Calculated properties

1. orthorhombic Fe8Rh3Pd [No. 71]: r²SCAN, harmonic, at constant volume r²SCAN-calculated harmonic lattice heat capacity C_v at 298 K 276 J/(mol K)
2. orthorhombic ordered Cd0.5Zn0.5S [No. 31]: r²SCAN+rVV10, harmonic, at constant volume r²SCAN-calculated harmonic lattice heat capacity C_v at 298 K 45.6 J/(mol K)
3. orthorhombic BiSc3Te2 [No. 71]: r²SCAN+rVV10, harmonic, at constant volume r²SCAN-calculated harmonic lattice heat capacity C_v at 298 K 144.0 J/(mol K)
4. orthorhombic TaNiGa [No. 63]: r²SCAN, harmonic, at constant volume r²SCAN-calculated harmonic lattice heat capacity C_v at 298 K 69.9 J/(mol K)
5. hexagonal Li2Rh [No. 191]: r²SCAN, harmonic, at constant volume r²SCAN-calculated harmonic lattice heat capacity C_v at 298 K 63.9 J/(mol K)
6. rhombohedral Li2Zn(CO3)2 [No. 148]: r²SCAN+rVV10, harmonic, at constant volume r²SCAN-calculated harmonic lattice heat capacity C_v at 298 K 172 J/(mol K)
7. tetragonal Cs2Ba4CuZn4Ge4Si25 [No. 82]: r²SCAN, harmonic, at constant volume r²SCAN-calculated harmonic lattice heat capacity C_v at 298 K 884 J/(mol K)
8. monoclinic PrBi3Se6 [No. 11]: r²SCAN+rVV10, harmonic, at constant volume r²SCAN-calculated harmonic lattice heat capacity C_v at 298 K 243 J/(mol K)
9. tetragonal CaNi4P2 [No. 136]: r²SCAN, harmonic, at constant volume r²SCAN-calculated harmonic lattice heat capacity C_v at 298 K 156.1 J/(mol K)
10. rhombohedral KTaO3 [No. 148]: r²SCAN, harmonic, at constant volume r²SCAN-calculated harmonic lattice heat capacity C_v at 298 K 97.0 J/(mol K); vs experimental value: KTaO3 (Pm-3m): heat capacity 100 J/(mol K) (powder, 303.15 K, differential scanning calorimetry)
11. HgCdTeSe [R3m], element: Hg: r²SCAN+rVV10, harmonic, at constant volume r²SCAN-calculated harmonic lattice heat capacity C_v at 298 K 97.2 J/(mol K)
12. orthorhombic ordered Ga0.75Al0.25N [No. 31]: r²SCAN, harmonic, at constant volume r²SCAN-calculated harmonic lattice heat capacity C_v at 298 K 33.6 J/(mol K)
13. δ-TiN: r²SCAN, harmonic, at constant volume r²SCAN-calculated harmonic lattice heat capacity C_v at 298 K 36.6 J/(mol K); vs experimental value: heat capacity 37.2 J/(mol K) (300 K)
14. monoclinic Mg6Be24Se25S5 [No. 6]: r²SCAN+rVV10, harmonic, at constant volume r²SCAN-calculated harmonic lattice heat capacity C_v at 298 K 1218 J/(mol K)
15. orthorhombic Sc3Ge7 [No. 65]: r²SCAN, harmonic, at constant volume r²SCAN-calculated harmonic lattice heat capacity C_v at 298 K 237 J/(mol K)
16. tetragonal BaCu4O4 [No. 125]: r²SCAN, harmonic, at constant volume r²SCAN-calculated harmonic lattice heat capacity C_v at 298 K 188.1 J/(mol K)